Measured properties

Experiment gives GdFe4Cu3O12 (Im-3, 40 atoms per cell, 100 K, diffraction) a cell volume V of 400.5 Å³.

Experiment gives CsCu4Se3 (P4/mmm, Z = 1) a cell volume V of 168.5 Å³.

Experiments find that CeTe2O6 (P21/c, 36 atoms per cell, diffraction) has a cell volume V of 544.2 Å³.

Experiment gives GeP (tetragonal high-pressure phase (distorted NaCl), quenched, I4mm, Z = 2, X-ray precession photographs) a cell volume V of 70.1 Å³.

Experiment gives C60 (2D-R rhombohedral polymer, R-3m, hexagonal axes, Z = 3, polymerised at 5 GPa, 773 K, X-ray diffraction) a cell volume V of 1811 Å³.

Experiments find that Mg2Zn11 (cubic, Mg2Cu6Al5 type, Pm-3, Z = 3) has a cell volume V of 625 Å³.

Experiment gives NaBr (Fm-3m, 8 atoms per cell) a cell volume V of 212.8 Å³.

Experiment gives C7H5NO2 (P-1, 30 atoms per cell, 180 K, diffraction) a cell volume V of 289.1 Å³.

Experiment gives EuGaSn (P63/mmc, 12 atoms per cell, 292 K, diffraction) a cell volume V of 320.3 Å³.

Experiments find that ErMnO3 (hexagonal, LuMnO3 type, P63cm, 30 atoms per cell, 298 K, cooled from 1100 °C, X-ray diffraction) has a cell volume V of 369.5 Å³.

Experiment gives CoZrF6 (ordered ReO3 type, cubic, Fm-3m, 32 atoms per cell, 298 K) a cell volume V of 516 Å³.

Experiment gives Si3N4 (P63/m, 14 atoms per cell, 150 K, diffraction) a cell volume V of 145.4 Å³.

Experiments find that VPt (P4/mmm, 2 atoms per cell, diffraction) has a cell volume V of 28.16 Å³.

Experiments find that C6H10N3O (P-1, Z = 2, 101 K, diffraction) has a cell volume V of 338 Å³.

Experiment gives Er4NiMg (F-43m, 96 atoms per cell, X-ray diffraction) a cell volume V of 2484 Å³.

Experiment gives YbSn2Pd (Cmcm, 16 atoms per cell, diffraction) a cell volume V of 362.1 Å³.